1. (0 1 0) alpha′-gallium sesquisulfide surface (space group Cc), Ga termination above GaS3: DFT (r2SCAN) tensile surface stress averaged over directions -0.2 N/m
2. InGa3Te2S2 (space group P3m1): PET-OMat-S+D3(BJ) (machine-learned potential) lowest optical phonon at the zone centre (negative if imaginary) 13.82 cm⁻¹
3. LaCu2GaP (space group I4mm): DFT (r2SCAN) electrons per atom (filled shells, La 5d) 2.3, band centre from the Fermi level (filled shells, La 5d) -2.95 eV, electrons per atom (filled shells, La 4f) 0.2, band centre from the Fermi level (filled shells, La 4f) -2.21 eV, electrons per atom (filled shells, Cu 3d) 9.7, band centre from the Fermi level (filled shells, Cu 3d) -3.47 eV
4. CdCl2-type NiI2 (space group R-3m): r²SCAN+U+rVV10 and HSE06 static permittivity 7; vs experiment: static permittivity 8 (in the basal plane, infrared reflectivity)
5. BaAu2In2 (space group C2/m): DFT (r2SCAN) field gradient Vzz (Ba) -6.87 ×10²¹ V/m², field gradient's asymmetry (Ba) 0.24, quadrupole coupling size (Ba) 39.2 MHz, highest NQR line (Ba) 19.8 MHz, field gradient Vzz (In) 3.31 ×10²¹ V/m², field gradient's asymmetry (In) 0.35
6. cubic CoAl(111)/tetragonal CaGeN2(110): r²SCAN+rVV10 shortest distance across 1.82 Å, interface dipole 1.13 eV
7. cubic Ag(111)/tetragonal KAgO(101): r²SCAN+rVV10 shortest distance across 2.22 Å, interface dipole 3.07 eV
8. CsRb3Na8 (space group P3m1): DFT (r2SCAN) volume 55 Å³/atom
9. bradaczekite (NaCu4(AsO4)3): DFT (r2SCAN) mean electron mass 13.00 m_e
10. BaBi(SeO3)2Cl (space group Cmc21): DFT (r2SCAN) electrons per atom (filled shells, Se 4p) 2.1, band centre from the valence band top (filled shells, Se 4p) -4.59 eV, electrons per atom (filled shells, Cl 3p) 5.7, band centre from the valence band top (filled shells, Cl 3p) -1.14 eV, electrons per atom (filled shells, O 2p) 4.9, band centre from the valence band top (filled shells, O 2p) -2.47 eV
11. VFe6Ge (space group P4/mmm): DFT (r2SCAN) volume 12 Å³/atom
12. Hf3Tc2In (space group P4/mmm): DFT (r2SCAN) unscreened plasma energy of free electrons 3.83 eV, least unscreened plasma energy over polarisations 2.62 eV, lowest plasmon 14.45 eV, sunlight absorbed by an opaque piece 48 %, daylight through a 10 nm film 16 %, width of hyperbolic range 0.11 eV
13. Cu2MnTe2 (space group F-43m): DFT (r2SCAN) mean electron mass 1.60 m_e
14. Pd3BiSb (space group C2/m): DFT (r2SCAN) mean Bader basin volume (Pd) 17.6 Å³, mean Bader basin volume (Bi) 24.4 Å³, mean Bader basin volume (Sb) 20.6 Å³
15. Pd5Pt (space group C2/m): DFT (r2SCAN) plasma frequency 6.08 eV, rms Fermi velocity 3.89 ×10⁵ m/s, resistivity times mean free path 6.67 ×10⁻¹⁶ Ω m², lowest plasma frequency 5.81 eV, highest plasma frequency 6.21 eV, resistivity times mean free path along best axis 6.30 ×10⁻¹⁶ Ω m²
16. zinc aluminum selenide (space group C2/m): DD-RSH-CAM with spin-orbit coupling calculated band gap 2.1 eV; vs experiment: ZnAl2Se4 (I-4): band gap 3.52 eV (at 13 K, by optical spectroscopy, on a single crystal)
17. ordered Sr0.5Ca0.5La (space group R3m): DFT (r2SCAN) mean interband ε2 from 800 to 2500 nm 33
18. YAg6Al2 (space group P4/mmm): DFT (r2SCAN) resistivity times mean free path along worst axis 13.5 ×10⁻¹⁶ Ω m²
19. Cd2Zn2SF6 (space group Fd-3m): DFT (r2SCAN) energy above hull 47 meV/atom, cohesive energy 3.41 eV/atom, density 5.38 g/cm³
20. TiCoIrGa (space group F-43m): DFT (r2SCAN) unscreened plasma energy of free electrons 3.14 eV, lowest plasmon 16.31 eV, sunlight absorbed by an opaque piece 52 %, daylight through a 10 nm film 23 %, mean interband ε2 from 800 to 2500 nm 18
21. Au2InSbSe4 (space group P1): hybrid DFT (HSE06) calculated band gap 1.3 eV
22. Ca2Nb2O7 (space group Fd-3m), holes: HSE06 + SOC Seebeck coefficient at 900 K (doping 1e+18 per cm³) 816 μV/K, Seebeck coefficient at 900 K (doping 1e+19 per cm³) 618 μV/K, Seebeck coefficient at 900 K (doping 1e+20 per cm³) 420 μV/K, Seebeck coefficient at 900 K (doping 1e+21 per cm³) 222 μV/K
23. CrPSe3S (space group C2/m): r²SCAN+rVV10 net moment 0.0 μB/atom
24. CoAu2InO6 (space group C2/c): hybrid DFT (HSE06) calculated least direct gap 2.57 eV, calculated band gap with spin-orbit coupling 2.53 eV
25. CeNdBr5 (space group P21/m): r²SCAN+rVV10 (remark: 4f levels left out) energy above hull 0.0 meV/atom, density 5.22 g/cm³, net moment without the 4f moments of Nd 2 μB per formula unit
26. HgCdTe2 (space group Pna21), (320) surface: r²SCAN+rVV10 surface energy 0.3 J/m2
27. Cd2YSi2 (space group I4/mmm): TPSS (remark: doubtful: it includes the strain energy of another functional's geometry) energy of formation -0.2 eV/atom
28. a-Al2O3 with a crystalline Ta3HfC4 overlayer, with 4.5 O/nm² at the interface: r²SCAN with HSE06 band edges (remark: a learned potential made the glass; doubtful) hole barrier 4.117 eV
29. Zr2Nb4In (space group Cmmm): r²SCAN+rVV10 bulk modulus 130 GPa
30. Mg2GaPN4 (space group Pmn21), v_Mg defect: r²SCAN with HSE06 band edges emission width at 300 K (electron capture at charge -1) 0.59 eV
31. a-GeSiTe (atomic ratio Ge:Si:Te = 25:7:68): hybrid DFT (HSE06) (remark: a learned potential made the glass) calculated gap without tail states 1.329 eV
32. BaRh2Ge4S6 (space group Pbca), N_S defect, Wyckoff position 8c at (0.01, 0.11, 0.96): r²SCAN with HSE06 band edges (remark: further charges may be stable) transition level above valence band (0/-1) 0.17 eV, transition level below conduction band (0/-1) 1.89 eV